* NdYSbTe3 (space group P4/nmm): r²SCAN+rVV10 formation energy per atom -1.39 eV/atom
* Cs2Pd3S4 (space group Fmmm): r²SCAN+rVV10 volume 25.9 Å³/atom [experiment: Cs2Pd3S4 (C2/m): volume = 25.94 Å³/atom (diffraction)]
* Lu1 O6 Pb2 Sb1 (space group C2/c), temperature: 300: Boltzmann equation in r²SCAN mean κ_lat at T = 300 K obtained by solving the phonon Boltzmann equation with r2SCAN force constants 1.30 W/(m K)
* Ba2Mg2Hg (space group I4/mmm): DFT (r2SCAN) formation energy per atom -0.13 eV/atom
* Sc2Co (space group I4/mcm): DFT (PBE) volume 18.6 Å³/atom [experiment: volume = 19.04 Å³/atom (diffraction)]
* LaH (space group P63/mmc): DFT (PBEsol) theoretical density 6.748 g cm⁻³, average distance from each atom to its closest neighbor 2.599 Å, a-axis lattice constant 3.452 Å, unit cell dimension c 6.672 Å, mean distance d_avg of the 6 nearest atoms from the H site 2.599 Å
* Ba3Si4H2 (space group P42/mnm): DFT (r2SCAN) computed smallest direct band-gap energy Eg,dir 0.93 eV
* vanadium monoxide (VO) (space group R-3), double counting: following, kelvin: 600: PBEsol+DMFT at 600 K, paramagnetic energy gap from paramagnetic DMFT 0.0 eV, correlation-induced mass enhancement calculated with DMFT 3.7, γ_DMFT per f.u. 13.4 mJ/(mol K²), maximum persistent local magnetic moment along one axis in the paramagnetic state (DMFT) 1.4 μB, maximum DMFT instantaneous local moment √⟨m_z²⟩ 2.17 μB